Simulation summary

| Compound | Symmetry | System | Theory | Result | experimental value |
|---|---|---|---|---|---|
| Re3Fe2 | P4132 | - | r²SCAN | energy above the convex hull 100 meV/atom; atomization energy per atom 6.29 eV atom⁻¹; total DOS at the Fermi energy 0.81 per eV per atom; band value of the electronic specific heat coefficient 9.55 mJ/(mol K²); calculated density 16.84 g/cm^3; formation energy with SOC 0.109 eV atom⁻¹ | - |
| tetragonal yttrium ruthenium zinc carbide Y₂RuZnC | P4/mmm | -2% biaxial strain in the (100) plane | PBEsol+DMFT | electronic specific heat coefficient Cel/T 3.310 mJ/(mol K²) | - |
| tetragonal niobium iron phosphide Nb₄FeP | P4/nbm | double counting: fixed, bands: pbesol, kelvin: 600 | PBEsol+DMFT at 600 K with a fixed double counting | minimum of the magnetic-ion character at the VBM and at the CBM (DMFT, 0 if gapless or if the gap is set by a wide band) 0.00 %; electronic heat capacity coefficient by DMFT 10.92 mJ/(mol K²) | - |
| Y3CoZn2 | P4/mmm | - | PBEsol+DMFT | electronic specific heat coefficient Cel/T 18.960 mJ/(mol K²) | - |
| trigonal BiO₆PtSb | P3̄1c | - | r²SCAN | molar heat capacity at constant volume at 50 K 34.2 J/(mol K); molar heat capacity at constant volume at 100 K 73.8 J/(mol K); molar heat capacity at constant volume at 200 K 134.1 J/(mol K); molar heat capacity at constant volume at 298 K 170.1 J/(mol K); molar heat capacity at constant volume at 600 K 207.9 J/(mol K); molar heat capacity at constant volume at 1000 K 217.8 J/(mol K) | - |
| tetragonal HgSe₂Si | I4/mcm | - | r2SCAN+rVV10 | energy above the convex hull 99 meV/atom; atomization energy per atom 3.02 eV atom⁻¹; total DOS at the Fermi energy 0.18 per eV per atom; band value of the electronic specific heat coefficient 1.72 mJ/(mol K²); calculated density 5.61 g/cm^3; formation energy with SOC -0.270 eV atom⁻¹ | - |
| orthorhombic K₂Se₄SiZn | Fddd | - | r2SCAN+rVV10 | molar heat capacity at constant volume at 50 K 86.4 J/(mol K); molar heat capacity at constant volume at 100 K 139.2 J/(mol K); molar heat capacity at constant volume at 200 K 175.2 J/(mol K); molar heat capacity at constant volume at 298 K 187.2 J/(mol K); molar heat capacity at constant volume at 600 K 196.0 J/(mol K); molar heat capacity at constant volume at 1000 K 198.4 J/(mol K) | - |
| orthorhombic B₂HfOsReTa₂ | Amm2 | - | a learned potential, harmonic, on a structure that the potential relaxed and DFT didn't | upper-to-lower edge frequency ratio of the lowest phonon band gap (machine-learning potential, 1 if no gap) 2.19; zero-point energy from a machine-learned potential 52.0 meV/atom; MLIP vibrational entropy S_vib at 298 K 179.2 J/(mol K) | - |
| cubic double perovskite IrO₆Sr₂Y | - | - | r²SCAN | energy above the convex hull 33 meV/atom; atomization energy per atom 5.76 eV atom⁻¹; total DOS at the Fermi energy 0.28 per eV per atom; band value of the electronic specific heat coefficient 6.6 mJ/(mol K²); calculated density 6.57 g/cm^3; formation energy with SOC -2.586 eV atom⁻¹ | - |
| SrMg11Al | C2/m | - | r²SCAN | energy above the convex hull 10 meV/atom; atomization energy per atom 1.91 eV atom⁻¹; total DOS at the Fermi energy 0.40 per eV per atom; band value of the electronic specific heat coefficient 12.1 mJ/(mol K²); calculated density 2.03 g/cm^3 | - |
| tetragonal calcium nickel platinum nitride Ca₂NiPtN | P4/mmm | - | PBEsol+DMFT | electronic specific heat coefficient Cel/T 8.095 mJ/(mol K²) | - |
| tetragonal magnesium manganese ruthenium carbide MgMnRu₂C | P4/mmm | - | r²SCAN | energy above the convex hull 42 meV/atom; atomization energy per atom 5.08 eV atom⁻¹; total DOS at the Fermi energy 0.59 per eV per atom; band value of the electronic specific heat coefficient 7.00 mJ/(mol K²); calculated density 7.51 g/cm^3 | - |
| hexagonal lanthanum aluminum germanide LaAlGe | P6̄m2 | - | r²SCAN | energy above the convex hull 15 meV/atom; atomization energy per atom 4.59 eV atom⁻¹; total DOS at the Fermi energy 0.20 per eV per atom; band value of the electronic specific heat coefficient 1.44 mJ/(mol K²); calculated density 5.58 g/cm^3 | LaAlGe (I41md): Sommerfeld coefficient = 0.93 mJ/(mol K²) (below 10 K, from the heat capacity, on a single crystal) |
| tetragonal magnesium copper zinc selenide MgCuZn₂Se₄ | I4̄2m | -1% uniaxial strain along [100] | PBEsol+DMFT | electronic specific heat coefficient Cel/T 10.024 mJ/(mol K²) | - |
| CoAg | P4/nmm | on the lattice of CoPt | PBEsol+DMFT | electronic specific heat coefficient Cel/T 34.78 mJ/(mol K²) | - |
| tetragonal intermetallic LaNiAuGa₂ | P4/nmm | - | r²SCAN | energy above the convex hull 43 meV/atom; atomization energy per atom 4.20 eV atom⁻¹; total DOS at the Fermi energy 0.61 per eV per atom; band value of the electronic specific heat coefficient 7.15 mJ/(mol K²); calculated density 9.34 g/cm^3; formation energy with SOC -0.670 eV atom⁻¹ | - |
| hexagonal MoSe₂Te₂W | P6̄m2 | - | r2SCAN+rVV10 | molar heat capacity at constant volume at 50 K 39.6 J/(mol K); molar heat capacity at constant volume at 100 K 91.2 J/(mol K); molar heat capacity at constant volume at 200 K 129.6 J/(mol K); molar heat capacity at constant volume at 298 K 140.4 J/(mol K); molar heat capacity at constant volume at 600 K 147.0 J/(mol K); molar heat capacity at constant volume at 1000 K 148.8 J/(mol K) | - |
| monoclinic La₄SbSeTe₂ | P2/m | - | r2SCAN+rVV10 | phonon contribution to the entropy (T = 50 K) 55.2 J/(mol K); phonon contribution to the entropy (T = 100 K) 148.0 J/(mol K); phonon contribution to the entropy (T = 200 K) 271.2 J/(mol K); phonon contribution to the entropy (T = 298 K) 348.0 J/(mol K); phonon contribution to the entropy (T = 600 K) 485.6 J/(mol K); phonon contribution to the entropy (T = 1000 K) 587.2 J/(mol K) | - |
| rhombohedral intermetallic NiZn₅ | R32 | - | PBEsol+DMFT | electronic specific heat coefficient Cel/T 4.896 mJ/(mol K²) | - |
| orthorhombic intermetallic Y₂ZrPd₃Al₃ | Amm2 | - | r²SCAN | energy above the convex hull 26 meV/atom; atomization energy per atom 4.96 eV atom⁻¹; total DOS at the Fermi energy 0.63 per eV per atom; band value of the electronic specific heat coefficient 13.32 mJ/(mol K²); calculated density 6.45 g/cm^3 | - |
| open-framework Si (Si24) | Cmcm | - | PET-OMAD-S (machine-learned potential) | minimum optical phonon frequency ω_min at the Γ point (imaginary modes negative) 55.31 cm-1; average linear CTE at 300 K 1.159 ×10⁻⁶ K⁻¹; mode-averaged Grüneisen parameter at T = 300 K 0.173; heat capacity at 300 K under constant pressure 2.427 k_B per atom; third-law entropy at 298.15 K 2.557 k_B per atom | Si (Fd-3m): Grüneisen parameter = 0.44 (298 K, heat capacity taken from Debye model, expansion and bulk modulus), standard entropy = 18.83 J/(mol K) (298.15 K); Si (cubic, Fd-3m): heat capacity = 19.7 J/(mol K) (300 K); Si (phase not stated): linear thermal expansion coefficient = 2.6 10⁻⁶/K (silicon die, TMA) |
| orthorhombic lanthanum cobalt lead silicide LaCoPb₂Si | Fmm2 | - | PBEsol+DMFT | electronic specific heat coefficient Cel/T 4.860 mJ/(mol K²) | - |
| Fe3CoMn2 | P4/mmm | at 10 GPa | PBEsol+DMFT | electronic specific heat coefficient Cel/T 36.030 mJ/(mol K²) | - |
| ZrMoSi | Pnma | - | PET-OMAD-S (machine-learned potential) | minimum optical phonon frequency ω_min at the Γ point (imaginary modes negative) 134.4 cm-1; average linear CTE at 300 K 6.705 ×10⁻⁶ K⁻¹; mode-averaged Grüneisen parameter at T = 300 K 1.529; heat capacity at 300 K under constant pressure 67.17 J/(mol K); third-law entropy at 298.15 K 75.57 J/(mol K) | - |